At the PET-OMAD-S (machine-learned potential) level, CaCd2P2 (No. 164) shows an average volume per atom of 21.6 Å³ per atom. Experimentally, it has a volume of 22.28 Å³/atom (diffraction).
At the PBEsol level, CaZrHg6 (No. 225) shows an average volume per atom of 21.9 Å³ per atom.
According to r²SCAN, Cr3Al2Si4 (C2) has a crystal density of 4.83 g cm⁻³, a decomposition energy (negative if stable) of 43 meV per atom, a cohesive energy of 4.24 eV/atom and a DOS at the Fermi level of 0.21 per eV per atom.
At the SevenNet-l3i5 (machine-learned potential) level, NaTaP2 (No. 166) shows a heat of formation of -0.56 eV/atom.
According to r2SCAN+rVV10, BaMg4GeAs2 (P63/mmc) has an average volume per atom of 24.7 Å³ per atom.
According to PET-OMat-S (machine-learned potential), WMoSi (No. 216) (remark: without LO-TO splitting) has a highest phonon wavenumber at q = 0 (without LO–TO splitting) of 243 cm^-1.
At the r2SCAN+rVV10 level, Ti3PtN (No. 140) shows a heat of formation of -1.38 eV/atom.
At the PBE level, rock-salt SnSb shows a mean density of states in a window of roughly ±0.4 eV centred on EF of 0.518 states/eV per atom.